Computed values

DFT (r2SCAN) run on Fe7Ni16B6 (I4/mmm), (101) surface finished: adsorption energy of whole H2O in r2SCAN = -0.60 eV
DFT (r2SCAN) run on CoFeCaC2 (I-4m2) finished: resistivity times mean free path along worst axis = 19.3 ×10⁻¹⁶ Ω m²
DFT (r2SCAN) run on In3Ag3Ca (Pmmn) finished: states at the Fermi level = 0.29 per eV per atom
hybrid DFT (HSE06) run on K2OsBr6 (C2/m), (110) surface, 17.6 Å film finished: theoretical band gap = 1.36 eV
ensemble Monte Carlo (on r2SCAN's valleys corrected by HSE06) run on RuAsTe (P2_1/c) finished: fall of the electrons' velocity between the field of its maximum and twice that field = 13 %, maximum drift velocity of electrons = 0.66 10⁷ cm/s, field at which electrons reach 90% of their maximum velocity = 48 kV/cm, electron mobility along the field by Monte Carlo = 190 cm²/(V s), mean energy of electrons at 100 kV/cm = 0.159 eV, mean velocity of electrons over their first 50 nm at 100 kV/cm = 0.75 10⁷ cm/s
vdW-DF3-opt2 run on Sr2SCl2 (R-3m) finished: theoretical band gap = 3.69 eV
DFT (PBEsol) run on Zr4Si2CN (P-3m1) finished: bulk modulus = 170 GPa
hybrid DFT (HSE06) run on Pb2SiSe4 (P2_1/c) finished: theoretical band gap = 2.20 eV
r2SCAN+rVV10 run on CH4MoN2O4 (P2/c) finished: electrons per atom (filled shells, N 2p) = 4.2, band centre from the valence band top (filled shells, N 2p) = -4.83 eV, electrons per atom (filled shells, H 1s) = 0.5, band centre from the valence band top (filled shells, H 1s) = -7.22 eV
hybrid DFT (HSE06) run on SmCsS2 (P6_3/mmc), conduction electrons finished: Seebeck coefficient at 300 K (doping 1e+18 per cm³) = -517 μV/K, Seebeck coefficient at 300 K (doping 1e+19 per cm³) = -321 μV/K, Seebeck coefficient at 300 K (doping 1e+20 per cm³) = -142 μV/K, Seebeck coefficient at 300 K (doping 1e+21 per cm³) = -34 μV/K
DFT (r2SCAN) run on Ga2(HPO3)3·4H2O (P2_1) finished: energy above hull = 3 meV/atom, cohesive energy = 4.22 eV/atom, density = 2.57 g/cm³
DFT (r2SCAN) run on RuMg2B6 (Pbam) finished: shear modulus = 136 GPa, Young's modulus = 332 GPa, Poisson ratio = 0.22, density = 4.24 g/cm³, hydrostatic bulk modulus = 195 GPa, universal anisotropy index = 0.22
DFT (r2SCAN) run on TaYO4 (P2_1/c), (11-1) face, top layer O, then O and O finished: outer atoms move out from slab middle (O) = 0.00 Å
DFT (r2SCAN) run on Ca2Pd4SbAs3 (P-4m2) finished: interband ε2 (0.5 eV) = 82, interband ε2 (0.75 eV) = 45, interband ε2 (1 eV) = 33, interband ε2 (1.25 eV) = 28, interband ε2 (1.5 eV) = 16, interband ε2 (2 eV) = 7.9
DFT (r2SCAN) run on NaSbO3 (Pm-3m) finished: density = 5.40 g/cm³, energy above competing phases = 129 meV/atom, cohesive energy = 4.09 eV/atom [experimental value: NaSbO3 (R-3): density 4.8 g/cm³ (powder, commercial grade, about 95% pure)]
DFT (r2SCAN) run on rhombohedral double perovskite BiBa2SbO6, (11-20) face, top layer a half layer of O, then O finished: theoretical gap at face = 2.34 eV
r2SCAN+U run on SnFeSr4O8 (P4/mmm) finished: field gradient Vzz (Fe) = -4.97 ×10²¹ V/m², field gradient's asymmetry (Fe) = 0.00, field gradient Vzz (Sn) = -0.33 ×10²¹ V/m², field gradient's asymmetry (Sn) = 0.00
hybrid DFT (HSE06) run on Si36.36O45.45N18.18 glass, Co_i, site average (remark: this method missed its lab check in oxides; a learned potential made the glass; HSE06 spreads holes too much in silica) finished: vertical level above valence band (charge +2 to +1) = 2.14 eV, vertical level below conduction band (charge +2 to +1) = 3.32 eV, vertical level above valence band (charge +1 to +2) = 0.03 eV, vertical level below conduction band (charge +1 to +2) = 5.42 eV, vertical level above valence band (charge 0 to +1) = 1.34 eV, vertical level below conduction band (charge 0 to +1) = 4.11 eV
DFT (r2SCAN) run on Ag4HfY (P4/mmm) finished: sizes of spin moments (with spin-orbit coupling, Hf) = 0.17 μB
r2SCAN+rVV10 shifted to the HSE06 gap run on Al2AgTe3Br (Cm) finished: theoretical onset above band gap = 0.35 eV, onset of direct absorption at 10 per μm = 3.57 eV, direct absorption at 589 nm = 0.00 per μm, efficiency of an ideal solar cell 0.5 μm thick by direct absorption = 12.8 %
DFT (r2SCAN) run on Nb3Fe5B2 (P4/mbm) finished: states at the Fermi level per eV per atom of its element (Nb 4d) = 0.24, states at the Fermi level per eV per atom of its element (Fe 3d) = 0.40, states at the Fermi level per eV per atom of its element (B 2p) = 0.097
DFT-LDA run on Al4CO4 (Cmc2_1), uniaxially strained by +0.5% along [001] (remark: doubtful) finished: hole mass (harmonic mean over directions) = 6.286 m_e
DFT (r2SCAN) run on Ag5Sb (P-62m) finished: interband ε2 (3 eV) = 7.6, interband ε2 (5 eV) = 4.3
r2SCAN+U+rVV10 run on Cu7MgO8 (P-1) finished: density = 6.33 g/cm³
DFT (r2SCAN) run on AgCuSr4N2 (Amm2) finished: field gradient Vzz (Cu) = -2.95 ×10²¹ V/m², field gradient's asymmetry (Cu) = 0.48, quadrupole coupling size (Cu) = 15.7 MHz, highest NQR line (Cu) = 8.14 MHz, field gradient Vzz (Ag) = -6.27 ×10²¹ V/m², field gradient's asymmetry (Ag) = 0.75
r2SCAN+rVV10 run on AgTl3Te2 (P2_1/c) finished: energy above hull = 0.0 meV/atom, cohesive energy = 2.83 eV/atom, density = 8.84 g/cm³, formation energy with spin-orbit coupling = -0.241 eV/atom [experimental value: formation enthalpy -149 kJ/mol (at 298 K, by electromotive force measurements)]
DFT (r2SCAN) run on AlGa2N3 (Imm2) finished: density = 5.22 g/cm³, energy above competing phases = 13 meV/atom, cohesive energy = 4.91 eV/atom
DFT (r2SCAN) run on Fe5V4Ti (P4/mmm) finished: states at the Fermi level per eV per atom of its element (Ti 3d) = 0.50, states at the Fermi level per eV per atom of its element (V 3d) = 0.79, states at the Fermi level per eV per atom of its element (Fe 3d) = 0.55
DFT (r2SCAN) run on Fe4SrO7 (P-31c), (11-20) face finished: surface energy = 1.05 J/m²
r2SCAN+rVV10 run on monoclinic CuAl (001) on an orthorhombic CaSnO3 (010) substrate finished: shortest distance across = 1.75 Å, interface dipole = -0.13 eV
HISS run on Si2GeP4 (Imma) finished: volume = 17.3 Å³ per atom
r2SCAN-L run on ZnMgSb2O7 (C2) finished: mean electron mass = 0.31 electron masses